Simulation summary

| crystal | symmetry | case | theory | remark | result | experiment |
|---|---|---|---|---|---|---|
| amorphous Si70K30 oxide | - | - | r2SCAN with HSE06's shift | a learned potential made the glass | calculated Tauc bandgap E_g 6.160 eV; refractive index at 633 nm 1.468 | - |
| AgPdLu2 | P4/mmm, tetragonal | +1.5% uniaxial strain parallel to [110] | r²SCAN | - | a-axis lattice constant 3.483 Å; c-axis length 6.972 Å; mass density 11.08 g/cm^3; mean nearest-neighbor separation 2.978 Å; shortest Pd–neighbor distance in the first coordination shell 2.957 Å; d_max from Pd to its first coordination shell 2.996 Å | - |
| Pb3SnTe4 | R3m | - | r2SCAN+rVV10 | - | E_form -0.4 eV per atom | - |
| La8Pt5Au | I-4 | - | r²SCAN | - | N(E_F) 1.00 per eV per atom | - |
| Al5Ni | I4/mcm, tetragonal | - | r²SCAN | - | mass density 3.462 g/cm^3; mean nearest-neighbor separation 2.517 Å; a-axis lattice constant 6.167 Å; c-axis length 9.767 Å; ⟨d_NN⟩ (Ni site, 10-fold coordination) 2.532 Å | - |
| GaAcN2 | P3121, trigonal | - | r²SCAN | - | mass density 8.30 g/cm^3; decomposition energy ΔE_d (compound minus competing phases) 15 meV per atom; atomisation energy per atom 5.00 eV per atom | - |
| Ir2MgC6 | Cmmm, orthorhombic | - | GGA-PBEsol | - | V/N 13 A^3/atom | - |
| NaBO2 | R-3c | - | revTPSS | - | V/N 11 A^3/atom | volume 11.08 Å³/atom (diffraction) |
| Na2SnH2F8 | C2/m | - | r²SCAN | - | E above hull 0.0 meV per atom; atomisation energy per atom 3.87 eV per atom; mass density 3.48 g/cm^3; ΔH_f (incl. SOC) -2.549 eV per atom | - |
| AuTiB | Cmcm, orthorhombic | - | r²SCAN | - | ε_2^inter(0.5 eV) 28; ε_2^inter(0.75 eV) 25; ε_2^inter(1 eV) 24; ε_2^inter(1.25 eV) 22; ε_2^inter(1.5 eV) 22; ε_2^inter(2 eV) 21 | - |
| barium zincate | P3121, trigonal | interstitial H, at the allowed chemical potentials that minimize its formation energy | r2SCAN with HSE06 band edges | - | formation energy in the +1 charge state with the Fermi level at the valence band maximum -1.25 eV; formation energy in the -1 charge state with the Fermi level at the valence band maximum 4.26 eV | - |
| Sn2GaIn4 | R-3m, rhombohedral | - | r²SCAN | - | average atomic basin volume of indium from Bader analysis 26.8 Å^3; average atomic basin volume of gallium from Bader analysis 23.0 Å^3; average atomic basin volume of tin from Bader analysis 30.3 Å^3 | - |